Calculated properties

interface between crystalline NiRu and amorphous HfSiO4, interfacial oxygen 2 nm⁻² by r2SCAN meta-GGA (remark: a learned potential made the glass; this method failed its lab check) -> effective work function (EWF) 5.076 eV
CrRhAs2 (Pmn21) by r2SCAN meta-GGA -> elastic modulus c44 88.4 GPa, elastic modulus c55 60.5 GPa, elastic modulus c66 81.0 GPa
Ba2CrThTe7 (Pnma) by r2SCAN+rVV10 -> barium 5p occupation number per atom 6.0, centroid of the occupied Ba 5p PDOS (E_F = 0) -13.61 eV, chromium 3d occupation number per atom 4.8, centroid of the occupied Cr 3d PDOS (E_F = 0) -2.66 eV, thorium 6d occupation number per atom 2.6, thorium 5f occupation number per atom 0.6
BaMg2F6 (P4/mmm), 300 K by r2SCAN meta-GGA -> lattice thermal conductivity (κ_l) along [100] 4.6 W/(m K), b-direction phonon thermal conductivity k_ph 4.6 W/(m K), lattice thermal conductivity along [001] 2.4 W/(m K)
ScAl6GaAs8 (P3m1) by WC (remark: doubtful) -> electron effective mass 2.47 m_e
Na2HgGeO4 (Pmn21) by r2SCAN meta-GGA -> energy above the hull (EAH) 35 meV atom⁻¹, atomisation energy per atom 3.76 eV/atom, density 5.40 g/cm³, formation energy per atom including spin-orbit coupling -1.525 eV/atom
Hf2RuAl3 (R-3m), neutral carbon at an interstitial site (C_i), 24-atom supercell, referenced to the pure elements by PET-OMat-S (machine-learned potential) -> E_f 1.14 eV
La2CrTaN5 (P21) by r2SCAN meta-GGA -> electric field gradient V_zz at Cr -3.46 ×10²¹ V/m², asymmetry parameter η of the Cr EFG tensor 0.50, Cr quadrupolar coupling constant C_Q (absolute value) 12.5 MHz, highest nuclear quadrupole resonance frequency of chromium 6.53 MHz, electric field gradient V_zz at Ta -24.2 ×10²¹ V/m², asymmetry parameter η of the Ta EFG tensor 0.44
scheelite-type LuVO4, lutetium-on-vanadium antisite defect (Lu_V) by HSE06 hybrid DFT -> (+4/+3) charge transition level above the VBM 0.79 eV, (+4/+3) charge transition level below the CBM 3.38 eV, (+3/-1) charge transition level above the VBM 1.24 eV, (+3/-1) charge transition level below the CBM 2.94 eV, (-1/-2) charge transition level above the VBM 1.59 eV, (-1/-2) charge transition level below the CBM 2.58 eV
rhombohedral As2Te3, (0001) plane strained biaxially by +0.8% by r2SCAN+D3(BJ) (remark: without LO-TO splitting) -> highest optical phonon frequency at Γ 203 cm^-1 [observed: unstrained As2Te3 (R-3m): highest zone-centre phonon 198.3 cm⁻¹ (powder, 295 K, Raman scattering)]
cubic RbH(100) with an AlB2-type ThNi2(10-11) overlayer by r2SCAN+rVV10 (remark: this method failed a lab check: work of separation) -> work per unit area to separate the interface into two free surfaces 0.67 J/m2
Cs3Li2ScBr8 (P-3m1) by HSE06 hybrid DFT -> theoretical E_g 3.52 eV